We ran DFT-r2SCAN on monoclinic Sc₆CN₂ in C2/m and found that its average interband ε₂ between 800 and 2500 nm is 16.
Experimentally, CrPt3 (Pm-3m) has an ordered moment of 2.88 μB (for Cr, polarized neutron diffraction). When L12 CrPt3 in Pm-3m is calculated with HSE03, the DOS within ~0.4 eV of EF is 0.958 states/eV per atom, the spin polarization ratio near the Fermi energy is 43.02 % and the highest spin magnetic moment among all atomic sites is 3.397 Bohr magnetons.
When CeOs4P12 in Im-3 is calculated with revPBE+D3, the spin moment of cerium is 0.00 Bohr magnetons.
When AgCuAl2Se2Te2 in C2 is calculated with DFT-PBEsol, the effective mass of electrons is 0.11 m0.
When a silicon–scandium defect pair (SiAl–ScAl) in wurtzite AlN is calculated with DFT-HSE06, the binding energy of the complex (> 0 is attractive) for (Sc_Al–Si_Al)⁺ from Sc_Al⁰ + Si_Al⁺ is 0.09 eV, the binding energy of the complex (> 0 is attractive) for (Sc_Al–Si_Al)⁰ from Sc_Al⁰ + Si_Al⁺ + e⁻ is 0.57 eV and the binding energy of the complex (> 0 is attractive) for (Sc_Al–Si_Al)⁻ from Sc_Al⁰ + Si_Al⁻ is 0.73 eV.
In experiments on CsIO3 (phase not stated), the formation enthalpy is -525.9 kJ/mol (298 K). When rhombohedral CsIO₃ in R3m is calculated with rVV10, the E_form is -1.11 eV atom⁻¹.
We ran a dielectric-dependent hybrid + spin-orbit coupling on the interface of β-Al₀.₂₅In₀.₂₅Ga₁.₅O₃ with β-Ga₂O₃ on a (001) β-Al₀.₂₅In₀.₂₅Ga₁.₅O₃ substrate and found that its conduction band lineup (β-Ga₂O₃ measured from β-Al₀.₂₅In₀.₂₅Ga₁.₅O₃) is -0.038 eV, its calculated band gap of β-Al₀.₂₅In₀.₂₅Ga₁.₅O₃ is 4.929 eV and its calculated band gap of β-Ga₂O₃ is 4.896 eV.
We ran r2SCAN+rVV10 on orthorhombic LiTl₃Te₂ in Ibam and found that its average atomic basin volume of lithium from Bader analysis is 4.1 Å3, its average atomic basin volume of thallium from Bader analysis is 31.7 Å3 and its average atomic basin volume of tellurium from Bader analysis is 45.5 Å3.
We ran DFT-r2SCAN on tetragonal Cd₅OS₄ in I4̄m2 and found that its average atomic basin volume of cadmium from Bader analysis is 19.8 Å3, its average atomic basin volume of oxygen from Bader analysis is 15.8 Å3 and its average atomic basin volume of sulfur from Bader analysis is 29.2 Å3.
When tetragonal Hf₄CoNi in I422 is calculated with DFT-r2SCAN, the Hf-5d N(EF) per eV per Hf atom is 0.61, the Co-3d N(EF) per eV per Co atom is 0.56 and the Ni-3d N(EF) per eV per Ni atom is 0.34.
We ran r2SCAN+rVV10 with HSE06 band edges on the cubic Ge(111)/trigonal MgAl₂C₂(0001) interface and found that its valence band lineup (Ge measured from MgAl₂C₂) is 0.85 eV and its conduction band lineup (Ge measured from MgAl₂C₂) is -1.01 eV.
We ran PET-OMAD-S (machine-learned potential) on monoclinic Sr₆As₃P in Cm and found that its Hill shear modulus is 15.99 GPa, its Hill Young's modulus EH is 41.45 GPa, its ω_max(Γ) of the simulation cell is 215.6 1/cm, its Sr₃P₂–Sr₃As₂ mixing energy (P3̄m1 endmembers as reference) is 1.702 meV/atom, its Poisson's ratio (Voigt–Reuss–Hill average) is 0.296 and its vL (polycrystal) is 3.636 km s⁻¹.
We ran DFT-r2SCAN on tetragonal Re₅B₂P in I4/mcm and found that its mass density is 17.15 g/cm³, its energy of cohesion is 6.78 eV atom⁻¹ and its Fermi-level density of states is 0.476 per eV per atom.
Experimentally, GeBr4 (P21/c) at ambient pressure has a volume of 34.68 Å³/atom (93 K, diffraction). We ran rVV10 on tetragonal GeBr₄ in I4̄2m (at 6 GPa) and found that its atomic volume is 25.9 Å³ per atom.
We ran r2SCAN+rVV10 on monoclinic Zr₂TiTe₆ in C2/m and found that its density of states at the Fermi energy is 0.29 per eV per atom.
When orthorhombic Sr₂PtO₄ in Imma is calculated with HSE12, the calculated minimum direct band gap is 3.271 eV.
When Lu2VO5 in I-4 is calculated with r2SCAN+U, the magnetic moment is 0.12 μB per atom.
When monoclinic FeTaTe₂ in P2₁/c is calculated with r2SCAN+rVV10, the elastic tensor component C44 is 38.9 GPa, the elastic tensor component C55 is 32.6 GPa, the elastic tensor component C66 is 9.9 GPa, the elastic tensor component C15 is -10.5 GPa, the elastic tensor component C25 is -5.7 GPa and the elastic tensor component C35 is -32.8 GPa.
We ran DFT-r2SCAN on Sr4Al6O12S in I-43m and found that its calculated band gap is 3.78 eV.
When a bromine atom occupying a sulfur lattice site (BrS) in monoclinic NbS₃ in P2₁/c (site 4e at 0.13 0.07 0.92) is calculated with r2SCAN+rVV10 with HSE06 band edges, the full width at half maximum of the emission band at 300 K for hole capture at charge -1 is 0.21 eV.
When interstitial H in Mo3ReSi8 in P3221 is calculated with DFT-r2SCAN, the Eb of one added H atom is -1.26 eV, the relaxation volume of one H interstitial is 4.7 Å3 and the total magnetic moment of the cell with one extra H atom relative to the pristine cell is 0.00 Bohr magnetons.
When L21 ScPt₂In is calculated with DFT-r2SCAN, the E_form is -1.01 eV atom⁻¹.
When monoclinic K₂CaCu₂Cl₆ in C2/m is calculated with DFT-r2SCAN, the Eg (r2SCAN, no SOC) is 2.82 eV.
When an antimony atom occupying a tin lattice site (SbSn) in tetragonal Mg₂SnSiP₄ in I4̄ is calculated with r2SCAN with HSE06 band edges, the transition level ε(+/0) measured from the VBM is 1.70 eV, the transition level ε(+/0) measured down from the CBM is 0.65 eV, the transition level ε(0/-) measured from the VBM is 2.10 eV and the transition level ε(0/-) measured down from the CBM is 0.24 eV.
When monoclinic Ca₃Cu₃Si in C2/m is calculated with DFT-r2SCAN, the ε′(633 nm) is -7.7 and the optical dielectric constant (imaginary part, 633 nm) is 10.
When the RuO₂/ZnO(0001) contact is calculated with DFT-r2SCAN, the γ_int is 1.68 J/m2.
We ran r2SCAN+U on triclinic La₂MgCrO₆ in P1̄ and found that its principal component of the electric field gradient at the lanthanum site is -9.02 ×10²¹ V/m², its asymmetry parameter of the electric field gradient at La is 0.52, its magnitude of the La quadrupole coupling constant is 44.9 MHz, its frequency of the uppermost La NQR line is 9.35 MHz, its principal component of the electric field gradient at the magnesium site is -0.26 ×10²¹ V/m² and its asymmetry parameter of the electric field gradient at Mg is 0.33.
We ran DFT-r2SCAN on tetragonal LiBiPd₂O₄ in P4/nmm (at 600 K) and found that its κ_lat is 5.9 W/m·K, its lattice thermal conductivity without isotope scattering is 6.0 W/m·K, its polycrystalline lattice thermal conductivity (100 nm grain size) is 3.8 W/m·K, its lattice contribution to the thermal diffusivity is 2.0 mm²/s, its CV/V is 2.97 MJ/(m³ K) and its anharmonic linewidth/frequency (heat-capacity-weighted, %) is 2.0.
When wurtzite-derived Mg2SbN3 in Cmc21 is calculated with DFT-r2SCAN, the energy above the ground-state hull is 0.0 meV/atom, the energy of cohesion is 3.92 eV atom⁻¹, the mass density is 4.35 g/cm³ and the heat of formation with spin-orbit effects included is -0.526 eV atom⁻¹.
When orthorhombic YCuGa₄ in Cmcm is calculated with DFT-r2SCAN, the ε′(633 nm) is -9.5 and the optical dielectric constant (imaginary part, 633 nm) is 30.
When CaTlSbBr3Cl3 in P1 is calculated with DFT-r2SCAN, the effective mass of electrons is 1.10 m0.
When orthorhombic BaAs₂Te₄ in Fdd2 is calculated with r2SCAN+rVV10, the electron occupation of the 5s subshell per tellurium atom is 1.9, the centroid of the occupied Te 5s PDOS (E_VBM = 0) is -10.75 eV, the electron occupation of the 5p subshell per tellurium atom is 4.4 and the centroid of the occupied Te 5p PDOS (E_VBM = 0) is -2.35 eV.